## orthorhombic CdO8Pb2U (Cmmm, #65)
HSE results
calculated minimum direct energy gap: 2.84 eV
calculated band gap with SOC: 2.30 eV
calculated direct gap Eg,dir with spin-orbit coupling included: 2.65 eV

## triclinic C2Co2LiNa5O14P2 (P1, #1)
r2SCAN+U results
calculated minimum direct energy gap: 3.60 eV

## orthorhombic LiP3Si3 (Pmc21, #26)
HSE results
calculated minimum direct energy gap: 1.60 eV

## monoclinic CsO4SrV (P21/m, #11)
HSE results
calculated minimum direct energy gap: 5.69 eV
calculated band gap with SOC: 5.67 eV

## triclinic AlLaO3 (P-1, #2)
HSE results
calculated minimum direct energy gap: 6.04 eV
calculated band gap with SOC: 6.00 eV
experimental value: AlLaO3 (R-3c): band gap = 5.6 eV (single crystal, optical measurement); AlLaO3 (perovskite): band gap = 5.6 eV (d-state bandgap)

## MnSi6C5N2 (Cmc21)
HSE results
calculated minimum direct energy gap: 3.74 eV

## tetragonal F3FrNa2 (I4/mmm, #139)
HSE results
calculated minimum direct energy gap: 7.51 eV
calculated band gap with SOC: 6.97 eV
calculated direct gap Eg,dir with spin-orbit coupling included: 7.19 eV

## o-CsCu5S3
HSE results
calculated minimum direct energy gap: 1.26 eV
experimental value: band gap = 1.41 eV (UV-vis diffuse reflectance)

## monoclinic BaO8P2Zn2 (P21/c, #14)
r²SCAN results
calculated minimum direct energy gap: 4.81 eV

## triclinic I5Nb (P-1, #2)
RPBE results
remark: it relaxed far from the starting structure
calculated minimum direct energy gap: 1.05 eV

## monoclinic K2Se4SnZr (P2/m, #10)
HSE results
calculated minimum direct energy gap: 0.48 eV
calculated band gap with SOC: 0.29 eV
calculated direct gap Eg,dir with spin-orbit coupling included: 0.47 eV

## InSb3(PO4)6 (Pc)
HSE results
calculated minimum direct energy gap: 4.91 eV
calculated band gap with SOC: 4.91 eV
calculated direct gap Eg,dir with spin-orbit coupling included: 4.91 eV